First-principles data

| Crystal | Symmetry | Case | expt. | Functional | Result |
|---|---|---|---|---|---|
| rutile NbO2 | P42/mnm | - | NbO2 (I41/a): volume = 11.59 Å³/atom (diffraction) | SevenNet-0 (machine-learned potential) | cell volume per atom 12.2 Å3/atom |
| ZnGaAlTeSe3 | P1, No. 1 | - | - | r²SCAN+rVV10 and r²SCAN | Fröhlich coupling constant α for electrons 0.412; conduction-band polaron binding energy 13 meV; polaron effective mass m*p (electron) 0.22 m_e; hole–LO-phonon Fröhlich coupling αh 0.751; hole-polaron binding energy Eb 24 meV; average LO phonon energy 31 meV |
| CrGeTe6 | C2/m, No. 12 | - | - | r²SCAN+rVV10 | chromium 3d occupation number per atom 4.9; occupied Cr 3d band center relative to the Fermi level -2.11 eV; germanium 4s occupation number per atom 1.7; occupied Ge 4s band center relative to the Fermi level -7.88 eV; germanium 4p occupation number per atom 2.4; tellurium 5s occupation number per atom 1.9 |
| tantalum nickel phosphide TaNiP | Pnma, No. 62 | free carriers (electrons) | - | HSE06+SOC | S (900 K, doping 1e+18 cm⁻³) 4 uV/K; S (900 K, doping 1e+19 cm⁻³) 3 uV/K; S (900 K, doping 1e+20 cm⁻³) -10 uV/K; S (900 K, doping 1e+21 cm⁻³) -74 uV/K |
| CsNiI3 | P63/mmc | (10-10) surface, ending in Cs over I | - | r²SCAN+U+rVV10 | sphere-integrated magnetic moment of the topmost nickel atoms 1.54 Bohr magnetons |
| Ge3Si11 | R3m, No. 160 | uniaxial [1-100] strain of +1.6% | - | DFT (PBEsol) | softest optical mode frequency at q = 0 (negative if unstable) 51.57 cm⁻¹ |
| MgGe2Br6 | C2/m, No. 12 | - | - | r²SCAN+rVV10 | valence band DOS mass 4.6 m_e; valence band effective density of states Nv at 300 K 2.5e+20 per cm³; energy spacing of the two uppermost valence bands 0.01 eV |
| gallium aluminum nitride Ga2AlN3 | Cmc21, No. 36 | carriers: holes | - | PBEsol, with the gap widened to HSE06's | ion-clamped dielectric constant (Eg increased to the HSE06 value) 4.7; static dielectric constant ε0 with a scissor correction to the HSE06 gap 9.2 |
| Gd2(C3H2O6)3·6H2O | R32, No. 155 | - | - | r²SCAN+rVV10 | single-crystal elastic constant C11 69.6 GPa; single-crystal elastic constant C12 38.7 GPa; single-crystal elastic constant C13 31.0 GPa; single-crystal elastic constant C33 44.8 GPa; single-crystal elastic constant C44 28.1 GPa; single-crystal elastic constant C14 -9.9 GPa |
| 3R-ZrCl2 | R3m, No. 160 | - | - | r²SCAN+rVV10 | K/μ 1.58; longitudinal wave velocity 4.20 km s⁻¹; shear wave velocity 2.46 km s⁻¹; average elastic wave velocity vm 2.73 km s⁻¹; Debye temperature 292 K; minimum lattice contribution to the thermal conductivity 0.66 W/m-K |
| lanthanum iridium selenide LaIrSe3 | Pnma, No. 62 | elements: metals | - | r2SCAN meta-GGA | minimum swap energy ΔE_swap over pairs of unlike atoms 3.33 eV |
| SrAl2Sn2 intermetallic | P-3m1, No. 164 | - | - | r2SCAN meta-GGA | electric field gradient asymmetry η at the tin nucleus 0.00 |